Calculated properties

At the Boltzmann equation in r2SCAN+rVV10 level, ilmenite-type zinc metastannate (temperature: 300) shows an average lattice thermal conductivity at room temperature (r2SCAN+rVV10) of 7.9 W/(m·K), a smallest eigenvalue of the κL tensor at room temperature (r2SCAN-BTE) of 6.90 W/(m·K), a highest-to-lowest directional ratio of lattice thermal conductivity κl at room temperature obtained by solving the BTE with r2SCAN force constants of 1.23, a mean fractional phonon linewidth at room temperature from r²SCAN Boltzmann transport calculations of 2.10 % and a fraction of the phonon thermal conductivity carried by interband tunneling at room temperature (r2SCAN BTE) of 4.00 %.

Experimentally, BAs (F-43m) has a thermal conductivity of 1160 W/(m K) (295 K, time-domain thermoreflectance). According to Boltzmann equation in r2SCAN+rVV10, zinc blende boron arsenide (temperature: 300) has an average lattice thermal conductivity at room temperature (r2SCAN+rVV10) of 1424.90 W/(m·K), a smallest eigenvalue of the κL tensor at room temperature (r2SCAN-BTE) of 1424.94 W/(m·K), a highest-to-lowest directional ratio of lattice thermal conductivity κl at room temperature obtained by solving the BTE with r2SCAN force constants of 1.00, a mean fractional phonon linewidth at room temperature from r²SCAN Boltzmann transport calculations of 0.00 % and a fraction of the phonon thermal conductivity carried by interband tunneling at room temperature (r2SCAN BTE) of 0.00 %.

At the Boltzmann equation in r2SCAN+rVV10 level, ordered Hg0.5Cd0.5Te in #122 (temperature: 300) shows an average lattice thermal conductivity at room temperature (r2SCAN+rVV10) of 0.64 W/(m·K), a smallest eigenvalue of the κL tensor at room temperature (r2SCAN-BTE) of 0.63 W/(m·K), a highest-to-lowest directional ratio of lattice thermal conductivity κl at room temperature obtained by solving the BTE with r2SCAN force constants of 1.01, a mean fractional phonon linewidth at room temperature from r²SCAN Boltzmann transport calculations of 5.80 % and a fraction of the phonon thermal conductivity carried by interband tunneling at room temperature (r2SCAN BTE) of 15.00 %.